Calculated properties

According to DFT (r2SCAN), La2Rh3PtP4 in P-4m2 has a net magnetic moment μ of 0.0 Bohr magnetons per atom. According to DFT (r2SCAN), Cr2MnGaN in Pmm2 has a plasma frequency ω_p of 3.09 eV, a root mean square (RMS) electron velocity on the Fermi surface of 2.83 ×10⁵ m/s, a resistivity–mean free path product (ρλ) of 15.8 ×10⁻¹⁶ Ω m², a min. plasma freq. of 2.10 eV, a highest plasma frequency ω_p in any direction of 3.67 eV and a resistivity–mean free path product along the best axis of 10.9 ×10⁻¹⁶ Ω m². At the DFT (PBEsol) level, LuYAsSb in R3m (on the lattice of LaYAsSb) shows an average DOS within approximately ±0.2 eV of the Fermi level of 0.147 states/eV per atom, a G_VRH of 35.63 GPa, a Young's modulus E in the Hill approximation of 84.38 GPa, an elastic modulus C11 of 87.71 GPa, an elastic modulus C12 of 19.29 GPa and an elastic modulus C13 of 24.75 GPa. At the DFT (r2SCAN) level, LaCoGe in Pnma shows a minimum Co–Ge interatomic distance of 2.51 Å and a minimum La–Co interatomic distance of 2.94 Å. At the DFT (r2SCAN) level, vacancy-ordered double perovskite Rb2SnBr6 shows a compression modulus of 13 GPa. In experiments on it, the bulk modulus is 13.3 GPa (Brillouin scattering / ultrasonics). According to WC, TaNiSi in F-43m has a lowest zone-centre optic mode frequency (negative when imaginary) of 237.1 1/cm. According to DFT (r2SCAN), a (10-1)-oriented Sr2PtHfO6 surface in P2_1/c (terminated by 2 O, with O beneath, from the bulk band edges) has a CBM depth below vacuum of 3.2 eV. At the DFT (r2SCAN) level, Sc3IrZn8 in R3m shows a C11 of 201 GPa, a C12 of 69.2 GPa, a C13 of 60.7 GPa, a C33 of 171 GPa, a C44 of 65.3 GPa and a C14 of -3.8 GPa. At the DFT (r2SCAN) level, MgMn3Rh3P4 in P-6m2 shows an EFG asymmetry (Rh) of 0.28. According to DFT (PBEsol), CsScO2 in R-3m has an elastic modulus C33 of 207.9 GPa, an elastic modulus C44 of 33.98 GPa, a maximum zone-centre phonon frequency ω_max of the modelled cell of 496.4 1/cm, a Hill-averaged Poisson ratio of 0.263, a polycrystalline longitudinal sound velocity of 5.690 km/s and a polycrystalline shear wave velocity of 3.226 km/s. According to DFT (r2SCAN), Sc2CrRh5B2 in P4/mbm has a real part ε_1 of the complex permittivity for 633 nm light of 1.8 and an absorptive part ε_2 of the complex permittivity for 633 nm light of 23. According to r²SCAN+rVV10, rock-salt EuSe has a solar absorptance of an opaque sample of 78 %, a VLT (10 nm film) of 79 % and a ⟨ε_2^inter⟩ (800–2500 nm) of 7.7. At the DFT (r2SCAN) level, HfZr3Sn2N2 in P3m1 shows an interband contribution to ε_2 at 0.5 eV of 41, an interband contribution to ε_2 at 0.75 eV of 42, an interband contribution to ε_2 at 1 eV of 41, an interband contribution to ε_2 at 1.25 eV of 21, an interband contribution to ε_2 at 1.5 eV of 17 and an interband contribution to ε_2 at 2 eV of 19. At the DFT (r2SCAN) level, CuV2Te2O10 in P-1 shows a hole effective mass along a direction 16° from [10−1] of 7.8 mₑ, a hole effective mass along a direction 9° from [1−10] of 18 mₑ and a hole effective mass along a direction 9° from [111] of 25 mₑ. According to r²SCAN shifted to the HSE06 gap with spin–orbit coupling, KIF in I4/mmm has a calculated energy difference ΔE (absorption onset minus band gap) of 0.54 eV, a direct absorption edge (α = 10 μm⁻¹) of 4.35 eV, a direct absorption coefficient at 589 nm of 0.17 per μm and an ideal PCE at 0.5 μm absorber thickness (direct transitions only) of 10.5 %. According to hybrid DFT (HSE06), Sr3NbV2O9 in P2 has a calculated minimum direct energy gap of 1.72 eV. According to r²SCAN+rVV10 with HSE06 band edges, R-3m SrZrN2(10-14) on P-3m1 Tm2O2S(0001) (remark: 4f levels left out) has a band offset VBM(SrZrN2) − VBM(Tm2O2S) of 1.14 eV and a band offset CBM(SrZrN2) − CBM(Tm2O2S) of -1.85 eV. At the r²SCAN+rVV10 with HSE06 band edges level, K on the Cd site in KCdSb in P4/nmm (in the growth that favours it most) shows a defect formation energy ΔH_D,q (q = 0, E_F = E_V) of 1.01 eV and a defect formation energy ΔH_D,q (q = -1, E_F = E_V) of 1.04 eV. According to r²SCAN+rVV10, K2PuBr2Cl4 in C2/m has a ΔE_hull of 9 meV atom⁻¹, an E_coh of 3.63 eV/atom, a calculated density of 3.73 g/cc and an E_form (SOC) of -2.118 eV/atom. At the DFT (r2SCAN) level, the (10-10) surface of 8H-ZnS in P63mc (ending in half a plane of Zn2S2 over Zn3S3) shows a displacement of surface zinc atoms away from the middle of the slab of -0.95 Å and a displacement of surface sulfur atoms away from the middle of the slab of 0.31 Å. According to DFT (PBEsol), Ru6Al5Si in Cmmm has a formation enthalpy of -0.7 eV/atom. At the DFT (r2SCAN) level, Sr2NiAuSn4 in Amm2 shows an electronic density of states N(E_F) with SO coupling of 0.37 per eV per atom. At the DFT (r2SCAN) level, Li2NiAl8 in P4/mmm shows a worst-axis ρ_0λ of 15.7 ×10⁻¹⁶ Ω m². At the r²SCAN+rVV10 with HSE06 band edges level, P63/mmc V2AlC(0001) on F-43m GaAs(111)B (remark: this method failed a lab check: a barrier's change between two metals on one substrate) shows an n-type barrier height of 0.68 eV and a p-type barrier height of 0.63 eV. At the DFT (r2SCAN) level, SrPdAlSi2 in I-4m2 shows an electronic density of states at the Fermi level N(E_F) of 0.24 per eV per atom. At the DFT (r2SCAN) level, Nb6CuGa in Pm-3 shows a V_zz at the Nb nucleus of 13.2 ×10²¹ V/m², an EFG asymmetry (Nb) of 0.16, a Nb NQCC (absolute value) of 102 MHz, a highest zero-field quadrupole resonance frequency of the Nb nuclei of 17.0 MHz, a V_zz at the Cu nucleus of 0.00 ×10²¹ V/m² and a V_zz at the Ga nucleus of 0.00 ×10²¹ V/m². At the DFT (r2SCAN) level, ScPt2 in I4/mmm shows an average volume per atom of 17 Å³ per atom. According to DFT (r2SCAN), MgVZn6 in P4/mmm (remark: metallic, and in good metals electrons carry most of the heat) has a Pugh ratio (K/G) of 1.97, a longitudinal speed of sound of 4.70 km/s, a transverse sound velocity of 2.59 km/s, a Debye sound velocity v_D of 2.88 km/s, a Debye temperature of 349 K and a minimum lattice thermal conductivity of 0.91 W/mK. At the r²SCAN with spin–orbit coupling level, C13H16O5 in C2 shows an energy separation of the spin-split valence bands of 0.00 meV and a spin splitting Δ_CB of 0.00 meV. According to r²SCAN+rVV10 with HSE06 band edges, interstitial Te in Mg3CdTe4 in P-4m2 (in the growth that favours it most) has a formation energy with the Fermi level at midgap of 1.39 eV. According to DFT (PBEsol), SnCd3Te4 in I-42m (remark: doubtful: the cell is unstable against strain in DFT) has an elastic modulus C11 of 43.44 GPa, an elastic modulus C12 of 34.28 GPa, an elastic modulus C13 of 33.77 GPa, an elastic modulus C33 of 44.03 GPa and an elastic modulus C44 of -6.94 GPa. At the DFT (r2SCAN) level, ordered NbGa0.5Al1.5 in R-3m (at 6 GPa) shows a lowest zone-centre optic mode frequency (negative when imaginary) of 112.2 1/cm.